{"compound": "Y12Cu5In", "space_group": "Immm", "method": "r2SCAN", "d_NN(Cu–Cu) [Å]": 2.44, "Y–Cu nearest-neighbor distance [Å]": 2.77, "Y–In nearest-neighbor distance [Å]": 3.36}
{"compound": "Hg2Zn5O7", "space_group": "I-4m2", "method": "HSE06", "average electron effective mass [m0]": 0.17}
{"compound": "Mn2CrSe3S", "space_group": "Cm", "method": "r2SCAN", "mean atoms-in-molecules (AIM) charge on Mn [e]": 1.21, "mean atoms-in-molecules (AIM) charge on Cr [e]": 1.28, "mean atoms-in-molecules (AIM) charge on Se [e]": -0.90, "mean atoms-in-molecules (AIM) charge on S [e]": -1.01}
{"compound": "Tl3TeBr7", "space_group": "Cm", "method": "r²SCAN+rVV10", "occupation n_6s per Tl atom": 1.9, "barycentre of the filled part of the Tl 6s band referenced to the valence band edge E_v [eV]": -3.47, "occupation n_6p per Tl atom": 0.8, "occupation n_5s per Te atom": 2.0, "barycentre of the filled part of the Te 5s band referenced to the valence band edge E_v [eV]": -11.11, "occupation n_5p per Te atom": 2.8}
{"compound": "ZrTiGe", "space_group": "I4/mmm", "method": "SevenNet-l3i5 (machine-learned potential)", "C44 [GPa]": 48.41, "Poisson's ratio (Voigt–Reuss–Hill average)": 0.332}
{"compound": "CaAu2Sn", "space_group": "P63/mmc", "method": "HSE06", "calculated band-gap energy [eV]": 0.00}
{"compound": "CaPbF4", "space_group": "P4/mmm", "method": "PET-OMAD-S (machine-learned potential)", "transverse sound velocity v_t of the polycrystalline aggregate [km s⁻¹]": 2.228, "Debye temperature from elastic wave velocities [K]": 300.6}
{"compound": "BaLaCuTe3", "space_group": "Pnma", "method": "HSE06", "calculated minimum direct band gap [eV]": 1.37}
{"compound": "Rb2PbF2I4", "space_group": "I4/mmm", "system": "on the lattice of Cs2PbF2I4", "method": "SCAN+rVV10", "calculated lowest direct band-gap energy E_dir [eV]": 0.668}
{"compound": "CdS", "space_group": "P63mc", "system": "point defect S_Cd, site 2b at 1/3 2/3 0.17", "method": "DD-RSH-CAM", "(2+/1+) thermodynamic transition level above the valence band edge [eV]": 0.72, "(2+/1+) thermodynamic transition level below the conduction band edge [eV]": 2.03, "(1+/0) thermodynamic transition level above the valence band edge [eV]": 1.31, "(1+/0) thermodynamic transition level below the conduction band edge [eV]": 1.44, "(0/1-) thermodynamic transition level above the valence band edge [eV]": 2.28, "(0/1-) thermodynamic transition level below the conduction band edge [eV]": 0.47}
{"compound": "Ba2ScIrO6", "space_group": "Fm-3m", "system": "at 300 K", "method": "r2SCAN", "κ_ph [W m-1 K-1]": 9.0, "isotopically pure lattice thermal conductivity [W m-1 K-1]": 9.1, "lattice thermal conductivity at a grain size of 100 nm [W m-1 K-1]": 5.5, "lattice contribution to the thermal diffusivity [mm²/s]": 3.6, "isochoric heat capacity per unit volume [MJ/(m³ K)]": 2.52, "mode-heat-capacity-weighted average anharmonic linewidth as a percentage of frequency": 1.8}
{"compound": "antiperovskite Sc3InN", "space_group": "Pm-3m", "system": "(111) surface, ending in half a plane of N over Sc3In", "method": "r2SCAN", "mean in-plane tensile surface stress [N/m]": 0.4}
{"compound": "Ta3Cr", "space_group": "P4/mmm", "method": "HSE06", "remark": "doubtful: it includes the strain energy of another functional's geometry", "enthalpy of formation [eV/atom]": 0.23}
{"compound": "GaB4N4Sb", "space_group": "Imm2", "method": "PBEsol", "calculated band-gap energy [eV]": 0.00}
{"compound": "C10H4N2S4", "space_group": "P21/c", "method": "r²SCAN+rVV10", "enthalpy of formation [eV/atom]": 0.25}
{"compound": "CeRu2Si2", "space_group": "I4/mmm", "lab value": "C11 214.5 GPa (tetragonal ThCr2Si2-type, 300 K, elastic constants reported in earlier work), C12 67 GPa (tetragonal ThCr2Si2-type, 300 K, elastic constants reported in earlier work), C13 80.6 GPa (tetragonal ThCr2Si2-type, 300 K, elastic constants reported in earlier work)", "method": "vdW-DF-cx", "isotropic shear modulus [GPa]": 77.9, "polycrystalline elastic modulus E [GPa]": 201, "Poisson's ratio of a randomly oriented polycrystal": 0.291, "C11 [GPa]": 256, "C12 [GPa]": 155, "C13 [GPa]": 97.6}
{"compound": "KSbF4", "space_group": "Pmmn", "method": "r2SCAN", "calculated minimum direct band gap [eV]": 4.97, "calculated E_gap with SO coupling [eV]": 4.84}
{"compound": "In4B2P5As", "space_group": "P3m1", "method": "PBEsol", "enthalpy of formation [eV/atom]": 0.15}
{"compound": "SrCaAuAl", "space_group": "Amm2", "method": "SevenNet-0 (machine-learned potential)", "remark": "without LO-TO splitting", "highest Γ-point phonon frequency [cm-1]": 226}
{"compound": "ordered AlAs0.2Sb0.8", "space_group": "R3m", "system": "at 1.5 GPa", "method": "HSEsol", "calculated lowest direct band-gap energy E_dir [eV]": 1.199}
{"compound": "In2AlSb3", "space_group": "I-4m2", "method": "r²SCAN+rVV10 and r²SCAN", "remark": "signs depend on the cell's orientation", "piezoelectric matrix element e15 (stress-charge form) [C/m²]": -0.10, "piezoelectric matrix element e31 (stress-charge form) [C/m²]": -0.09}
{"compound": "Li2MnN2", "space_group": "P42/nmc", "method": "r2SCAN", "density [g/cc]": 3.37, "formation energy ΔE_cp relative to the most competing phases [meV per atom]": 186, "E_coh [eV/atom]": 3.64, "total density of states (TDOS) at E_F [per eV per atom]": 0.20}
{"compound": "Fr2PtS2", "space_group": "Immm", "method": "r²SCAN+rVV10", "mean atoms-in-molecules (AIM) charge on Fr [e]": 0.78, "mean atoms-in-molecules (AIM) charge on Pt [e]": 0.07, "mean atoms-in-molecules (AIM) charge on S [e]": -0.81}
{"compound": "ordered Hf0.5Ti0.5S2", "space_group": "P2/m", "method": "r²SCAN + spin-orbit coupling", "remark": "The undoped crystal's own electrons and holes change the coefficient by 10 μV/K or more up to 10¹⁹ per cm³ at 600 K and up to 10¹⁹ at 900 K, and the second set's often at heavier doping and lower temperature too. Those values hang on the gap, and on giving electrons and holes the same relaxation time. r2SCAN usually makes a gap too narrow. HSE06 gives these bands a gap of 1.08 eV", "thermoelectric power of the undoped crystal along its least conducting principal axis at room temperature [uV/K]": -294, "thermoelectric power of the undoped crystal along its least conducting principal axis at 600 K [uV/K]": -34, "thermoelectric power of the undoped crystal along its least conducting principal axis at 900 K [uV/K]": 31}
{"compound": "MgCd3S4", "space_group": "R3m", "system": "-4.5% biaxial strain in the (10-10) plane", "method": "r2SCAN", "lowest optical phonon frequency at Γ (imaginary shown as negative) [cm-1]": 28.13}
{"compound": "YGaSiGe", "space_group": "P4/mmm", "system": "1 + 1 superlattice", "method": "SevenNet-0 (machine-learned potential)", "average volume per atom [Å³ per atom]": 19.7}
{"compound": "CaCuGe2O6", "space_group": "P21/c", "method": "r²SCAN+U", "mean atoms-in-molecules (AIM) charge on Ca [e]": 1.66, "mean atoms-in-molecules (AIM) charge on Cu [e]": 1.26, "mean atoms-in-molecules (AIM) charge on Ge [e]": 2.46, "mean atoms-in-molecules (AIM) charge on O [e]": -1.31}
{"compound": "HfMnAl2", "space_group": "Cmcm", "method": "r2SCAN", "N(E_F) [per eV per atom]": 0.26}
{"compound": "TlAsF6", "space_group": "R-3", "system": "electrons in the conduction band", "method": "r²SCAN + spin-orbit coupling", "thermopower S with 1e+18 carriers/cm³ at room temperature [uV/K]": -579, "thermopower S with 1e+19 carriers/cm³ at room temperature [uV/K]": -382, "thermopower S with 1e+20 carriers/cm³ at room temperature [uV/K]": -194, "thermopower S with 1e+21 carriers/cm³ at room temperature [uV/K]": -61}
{"compound": "CsTl2CdCl5", "space_group": "I4/mcm", "method": "r²SCAN+rVV10", "mean atoms-in-molecules (AIM) charge on Cs [e]": 0.87, "mean atoms-in-molecules (AIM) charge on Tl [e]": 0.75, "mean atoms-in-molecules (AIM) charge on Cd [e]": 1.14, "mean atoms-in-molecules (AIM) charge on Cl [e]": -0.70}
{"compound": "P63mc GaN(11-20) on Fd-3m CoAl2O4(111)", "method": "r²SCAN+rVV10 with HSE06 band edges", "band offset VBM(film) − VBM(substrate) [eV]": -0.64, "band offset CBM(film) − CBM(substrate) [eV]": -2.53}
{"compound": "MgNi2RhC", "space_group": "P4/mmm", "method": "r2SCAN", "main component V_zz of the EFG tensor at Mg [×10²¹ V/m²]": 0.90, "(V_xx − V_yy)/V_zz at the Mg site": 0.00, "magnitude of the Mg quadrupole coupling constant [MHz]": 4.35, "frequency of the uppermost Mg NQR line [MHz]": 1.30, "main component V_zz of the EFG tensor at Ni [×10²¹ V/m²]": -3.19, "(V_xx − V_yy)/V_zz at the Ni site": 0.85}